Simulation summary

NiBi2F8 (nickel bismuth fluoride), 2D sheet by r2SCAN → largest spin moment on one atom 1.751 μB
L21 AlCo2Ta by r2SCAN+SOC → density of states within about 0.2 eV of the Fermi level 0.206 states/eV per atom, largest spin moment on one atom 1.163 μB, largest orbital moment on one atom, in size 0.047 μB; vs measured: ordered moment 0.75 μB (for Co)